DFT results

formula	space group	case	method	remark	result	experiment
Ge2 In1 Y5	#140	-	DFT-r2SCAN	-	asymptotic Curie temperature 13 K	-
Ag1 Cu1 O4 Sc2	#187	-	DFT-r2SCAN	-	bulk modulus K 143 GPa	-
Cs2 Cu1 S4 V1	#70	-	DFT-HSE06	-	theoretical electronic band gap 2.29 eV	-
Au2 Ho2 Sn1 (001)	#136	top layer Au, then Sn	DFT-r2SCAN	-	E_vac − E_F 4.39 eV	-
C16H20MnN8O6	#2	-	r2SCAN+rVV10	-	CBM effective mass 3.70 m₀	-
SrB2S4	R-3	(01-12) surface, ending in S over SrB, from the bulk band edges	DFT-HSE06	-	surface ionisation energy 7.18 eV	-
V4Ru5Si	P4/mmm	-	DFT-r2SCAN	-	real part of the dielectric function at 633 nm 12; imaginary part of the relative permittivity at 633 nm 32	-
Ba1 La1 N3 Zr1	#11	-	r2SCAN + SOC	-	spin-splitting energy ΔE (VB) 0.00 meV; k-linear spin-splitting coefficient of the valence band 0.00 eV Å; energy separation of the spin-split conduction bands 0.00 meV; SOC-induced spin-splitting parameter α (conduction band) 0.00 eV Å	-
Cu2 Pt1 Sc1	#59	-	DFT-r2SCAN	-	intensity reflection coefficient at 450 nm 52 %; intensity reflection coefficient at 550 nm 47 %; intensity reflection coefficient at 633 nm 46 %; intensity reflection coefficient at 650 nm 45 %	-
Ag2 F7 Mg1 Sc1	#44	-	DFT-r2SCAN	-	V_zz(Mg) -1.06 ×10²¹ V/m²; quadrupole asymmetry parameter for magnesium 0.11; size of the Mg NMR quadrupolar coupling C_Q 5.10 MHz; highest-frequency Mg NQR line 1.53 MHz; V_zz(Sc) 2.21 ×10²¹ V/m²; quadrupole asymmetry parameter for scandium 0.59	-
B2 NiMn	-	+1.6% strain applied along the [110] axis	MEAM (force field)	-	volume per atom 11.6 Å³ per atom	unstrained NiMn (Pm-3m): volume = 13.23 Å³/atom (diffraction)
Cu2 Mo1 Pt3	#123	-1% equibiaxial strain in (001)	PBEsol+SOC	doubtful	electronic DOS in a window of about ±0.2 eV centered on the Fermi energy 0.652 states/eV per atom	-
Ga4 Ir1 La1	#63	-	DFT-r2SCAN	-	real part of the dielectric function at 633 nm -5.7; imaginary part of the relative permittivity at 633 nm 22	-
δ′-SrSiO3	#14	-	DFT-r2SCAN	-	static dielectric constant 9.0	SrSiO3 (C2/c): static permittivity = 7 (approximate value)
As2 Cs1 Te4 (01-1)	#1	-	r2SCAN+rVV10	-	surface energy σ 0.24 J m⁻²	-
Br1 Cl1 H1 U1	#160	-	DFT-HSE06	-	theoretical lowest direct bandgap 2.33 eV	-
Al1 As4 In3	#215	-	HSE06 + SOC	-	intrinsic charge-carrier density (n_i, 600 K) 1.1e+15 per cm³; intrinsic charge-carrier density (n_i, 900 K) 4.5e+16 per cm³	-
Ga1 Pt1 U1	#189	-	DFT-r2SCAN	-	U 6d projected DOS at the Fermi level (states/eV per U atom) 0.29; U 5f projected DOS at the Fermi level (states/eV per U atom) 1.14; Pt 5d projected DOS at the Fermi level (states/eV per Pt atom) 0.097; Ga 4s projected DOS at the Fermi level (states/eV per Ga atom) 0.014; Ga 4p projected DOS at the Fermi level (states/eV per Ga atom) 0.17	-
CaZrN2	R-3m	-	DFT-r2SCAN	-	lattice contribution to the thermal conductivity along a at 300 K (Boltzmann transport, r2SCAN functional) 14.68 W/m·K; b-axis κ_l at T = 300 K obtained by solving the BTE with the r²SCAN functional 14.68 W/m·K; r2SCAN BTE lattice thermal conductivity along c at 300 K 8.62 W/m·K; phonon MFP at 50% of cumulative κ_L at 300 K from the Boltzmann transport equation with r2SCAN 20.9 nm; isotopically pure average lattice thermal conductivity at 300 K (r2SCAN, BTE) 12.98 W/m·K; four-phonon scattering rate of heat-carrying phonons normalized to their total rate at 300 K (Boltzmann equation, r2SCAN functional) 8.4 %	-
Co1 Hf1 Si1	#62	-	DFT-r2SCAN	-	formation energy -0.80 eV atom⁻¹	-
P-4m2 InGaP2(112) [zincblende (110)] on F-43m AlP(110)	-	-	r2SCAN+rVV10 with dielectric-dependent hybrid r2SCAN band edges	not checked against measurements	VBO (InGaP2 − AlP) 0.80 eV; CBO (InGaP2 − AlP) 0.15 eV	-
Al1 C2 Ge1 Mo4	#187	-	DFT-r2SCAN	-	volume per atom 13.3 Å³ per atom	-
MgHg3S4	P-43m	-	MACE-MPA-0 (machine-learned potential)	-	lowest ω_opt(Γ) (< 0 if imaginary) 22.19 cm⁻¹	-
RbCrV2O7	P2/c	-	DFT-HSE06	-	theoretical electronic band gap 3.12 eV	-
S24 Zr13	#2	-	DFT-r2SCAN	-	stiffness coefficient c44 37.7 GPa; stiffness coefficient c55 35.5 GPa; stiffness coefficient c66 36.5 GPa; stiffness coefficient c14 -4.9 GPa; stiffness coefficient c15 15.4 GPa; stiffness coefficient c16 -21.5 GPa	-
Mn3NbO8	P1	start: r²SCAN	spin-polarised G₀W₀@r2SCAN	-	energy separation from the CBM up to the lowest empty d state in one-shot GW on r2SCAN 0.00 eV	-
O4 Sn1 Sr2	#64	Sr vacancy defect	r2SCAN with HSE06 band edges	-	emission FWHM at 300 K for electron capture in charge state -1 0.62 eV	-
A15 W	-	-0.5% strain applied along the [110] axis	r2SCAN+SOC	-	volume per atom 16.1 Å³ per atom	unstrained W (Pm-3n): volume = 16.42 Å³/atom (diffraction)
C17H17NO2S	#4	-	r2SCAN+rVV10	-	distance to the convex hull 163 meV per atom; energy of cohesion 4.99 eV atom⁻¹; D_calc 1.48 g/cm^3	-
Al1 Fe1 Mn1 Mo1	#216	-	DFT-r2SCAN	-	electronic DOS in a window of about ±0.2 eV centered on the Fermi energy 0.293 states/eV per atom; average Fermi velocity 2.099 10⁵ m/s; VRH shear modulus G 141.1 GPa; Hill-averaged Young's modulus 355.4 GPa; C11 428.4 GPa; C12 154.3 GPa	-
H4 K2 Mg1	#139	Mg vacancy defect, in equilibrium with the competing phases the host would decompose into	r2SCAN with HSE06 band edges	-	defect formation energy ΔH_D,q (q = +2, E_F = E_V) -0.91 eV; defect formation energy ΔH_D,q (q = +1, E_F = E_V) 1.85 eV; defect formation energy ΔH_D,q (q = 0, E_F = E_V) 2.63 eV; defect formation energy ΔH_D,q (q = -2, E_F = E_V) 8.55 eV	-
MgAl2O4 spinel	#227	-	BEEF-vdW	-	formation energy -3.00 eV atom⁻¹	formation enthalpy = -2310.4 kJ/mol (298 K)